First-principles data

Task: estimate the PBEsol+DMFT at 600 K, paramagnetic result for tetragonal Mn3SiN4 (No. 121) (double counting: following, kelvin: 600).
Answer: paramagnet's gap by DMFT 0.0 eV, paramagnet's largest lasting local moment along one axis by DMFT 4.2 μB and largest instantaneous local moment along one axis by DMFT 4.27 μB

Task: estimate the DFT (PBE) result for hexagonal NaSnSb (No. 186).
Answer: density 4.46 g/cm³, energy above competing phases -16 meV/atom, cohesive energy 2.56 eV/atom and states at Fermi level 0.09 per eV per atom

Q: What does Stillinger-Weber (force field) give for rhombohedral Cd2Hg2SeTe3 (No. 160)?
A: The shear modulus (Hill average) is 18.15 GPa, the Young's modulus (Hill average) is 47.94 GPa, the elastic constant C11 is 71.36 GPa, the elastic constant C12 is 32.89 GPa, the elastic constant C13 is 29.79 GPa and the elastic constant C33 is 73.15 GPa.

Q: What does PET-OMAD-S (machine-learned potential) give for B1 ScAs (at 15 GPa)?
A: The longitudinal speed of sound in a polycrystal is 6.419 km/s, the transverse speed of sound in a polycrystal is 3.375 km/s and the elastic Debye temperature is 434.0 K.

Q: What does DFT (PBEsol) give for face-centered cubic Pt?
A: The elastic constant C44 is 79.02 GPa, the Poisson's ratio (Hill average) is 0.393, the longitudinal speed of sound in a polycrystal is 4.161 km/s, the transverse speed of sound in a polycrystal is 1.747 km/s and the elastic Debye temperature is 238.3 K.
As measured, Pt (Fm-3m) has a C44 of 76.5 GPa (single crystal, 300 K), a Poisson's ratio of 0.39 (fcc, 293 K), a longitudinal speed of sound of 3988 m/s (polycrystal, 293 K), a transverse speed of sound of 1730 m/s (293 K) and a Debye temperature of 220 K (fcc).

Q: What does HSE06 hybrid DFT give for monoclinic AcBiO2Se (No. 8)?
A: The calculated band gap is 2.57 eV.

Task: estimate the DFT (PBE) result for rhombohedral NaGd3F10 (No. 160).
Answer: density 6.00 g/cm³, energy above competing phases 45 meV/atom and cohesive energy 5.52 eV/atom

Q: What does r2SCAN, of the electrons alone, at long wavelengths give for cubic K2NaAlF6 (No. 225)?
A: The refractive index is 1.395 and the birefringence is 0.000.
In the lab, it shows a refractive index of 1.376 (at 589 nm).